Task: estimate the r2SCAN+rVV10 result for C4H3KN2O4 in C2/c.
Answer: convex hull distance ΔE_hull 446 meV atom⁻¹, cohesive energy 4.78 eV atom⁻¹ and ρ_calc 1.95 g/cm³

Task: estimate the r²SCAN result for ordered In0.75Ga0.25Sb0.25As0.75 in R3m (remark: doubtful: the gap is so narrow that the bands may be crossed or inverted).
Answer: calculated direct gap E_g,dir 0.032 eV

Task: estimate the r²SCAN result for Y3Pa4C10 in I4/mmm.
Answer: in-plane strain ε at the optimal symmetry-retaining epitaxial match with diamond(001) 0.2 %, MCIA on diamond(001) (strain ≤ 2%) 13 Å², misfit strain for the best simple symmetry-preserving match to diamond(001) 0.2 % and misfit strain for the best simple match to diamond(001) 0.2 %

Task: estimate the r2SCAN+U result for LaCu3Co4O12 in Im-3 (temp. 300 K).
Answer: median mean free path of heat-carrying phonons 130 nm, median group speed of heat-conducting phonon modes 4.0 km/s and median lifetime of heat-carrying phonons 30 ps

Q: What does r²SCAN give for Hf5Bi in Cmmm?
A: The mean interband ε″ (800–2500 nm) is 41.

Q: What does HSE06 with spin–orbit coupling give for Si0.1875Ge0.8125/Si0.75Ge0.25 on Si0.5Ge0.5(001)?
A: The band offset CBM(Si0.75Ge0.25) − CBM(Si0.1875Ge0.8125) is -0.412 eV, the band offset VBM(Si0.1875Ge0.8125) − VBM(Si0.75Ge0.25) is 0.469 eV, the calculated band gap of Si0.1875Ge0.8125 is 0.812 eV and the calculated band gap of Si0.75Ge0.25 is 0.869 eV.

Task: estimate the HSE result for a (110)-oriented LaSiAs3 surface in Pna21 (terminated by La over LaAs, from the bulk band edges).
Answer: CBM depth below vacuum 4.03 eV

Q: What does r²SCAN give for YVO4 in I41/amd?
A: The Y 4d PDOS per atom integrated over occupied states is 1.1, the Y 4d-band center vs. VBM (occupied states) is -2.56 eV, the V 3d PDOS per atom integrated over occupied states is 2.9, the V 3d-band center vs. VBM (occupied states) is -3.02 eV, the O 2p PDOS per atom integrated over occupied states is 4.8 and the O 2p-band center vs. VBM (occupied states) is -1.94 eV.

Task: estimate the r²SCAN result for Pt4Ag in Immm.
Answer: average Bader volume of Pt 16.0 Å3 and average Bader volume of Ag 13.8 Å3

In experiments on Fe2P2O7 (P21/c), the volume is 11.11 Å³/atom (298 K, diffraction).
Q: What does GGA-PBEsol give for ferrous pyrophosphate (Fe2P2O7) in C2/m?
A: The volume per atom is 10.9 Å3/atom.

Q: What does GGA-PBEsol give for a neutral Zn vacancy (site 3 of 3) in Cd5Zn3S8 in P3m1 (48-atom cell, from the pure elements)?
A: The formation enthalpy is 4.08 eV.

Q: What does r2SCAN+rVV10 give for glassy Ta0.76Zr0.24Ox (remark: a learned potential made the glass)?
A: The volumetric mass density is 7.044 g/cm³, the Young modulus is 90.410 GPa, the average cation coordination is 5.770, the mean nearest-neighbour bond distance is 2.001 Å and the energy of formation is -3.144 eV atom⁻¹.

Task: estimate the r2SCAN+U result for La2MgMoO6 in P-1.
Answer: convex hull distance ΔE_hull 0.0 meV atom⁻¹ and ρ_calc 6.47 g/cm³

Q: What does r²SCAN give for TaNiCu in P-6m2?
A: The average Bader volume of Ta is 13.9 Å3, the average Bader volume of Ni is 13.0 Å3 and the average Bader volume of Cu is 12.5 Å3.

Q: What does r2SCAN+rVV10 with HSE06 band edges give for O_i in orthorhombic lead(II) oxide (defect formation energy minimized over growth conditions)?
A: The ΔH_f (E_F = E_VBM + E_g/2) is 1.29 eV.

Q: What does r²SCAN give for NbRuRhIr in Pmmm?
A: The worst-axis ρ_0λ is 8.93 ×10⁻¹⁶ Ω m².

Q: What does r2SCAN+U give for the (110) surface of FeSbO2F2 in C2/c (ending in half a plane of F over half a plane of Fe, F, half a plane of F and SbO)?
A: The occupied surface-state energy relative to the VBM is 0.23 eV and the direction-averaged surface stress (tensile positive) is -0.3 N/m.

Task: estimate the PBEsol+SOC result for cobalt metaborate (CoB2O4) in C2/c (remark: not the ground state).
Answer: largest local spin magnetic moment μ_spin 2.600 Bohr magnetons and largest absolute orbital contribution to an atom's magnetic moment 0.141 Bohr magnetons

Task: estimate the r2SCAN+U result for a (001)-oriented surface of tungsten(VI) oxide (WO3) in P21/c.
Answer: VBM depth below vacuum 8.09 eV

Task: estimate the r²SCAN result for Y2Zr2O7 in Amm2.
Answer: incompressibility 188 GPa

Q: What does r²SCAN give for ZnGaAlF6 in P312?
A: The zz component of the Zn electric-field-gradient tensor in its principal axis system is 2.49 ×10²¹ V/m², the zinc electric field gradient (EFG) asymmetry parameter is 0.00, the absolute value of the nuclear quadrupole coupling constant of zinc is 7.36 MHz, the highest nuclear quadrupole resonance frequency of zinc is 2.21 MHz, the zz component of the Ga electric-field-gradient tensor in its principal axis system is -1.15 ×10²¹ V/m² and the gallium electric field gradient (EFG) asymmetry parameter is 0.00.

Q: What does r2SCAN+rVV10 give for Ba6PN2F3 in C2/m?
A: The elastic constant C46 is 9.5 GPa.

Q: What does GGA-PBEsol give for LiBiOSe in P4/nmm (-1.5% biaxial strain in the (001) plane)?
A: The lowest q = 0 optical phonon frequency ν_opt (minus sign if imaginary) is 59.24 cm^-1, the average ε_∞ is 8.765 and the isotropically averaged refractive index n(λ → ∞) is 2.961.

Q: What does PET-OMAD-S (machine-learned potential) give for In7P5As2 in I-4m2 (remark: without LO-TO splitting)?
A: The top zone-centre optical mode is 321 cm^-1.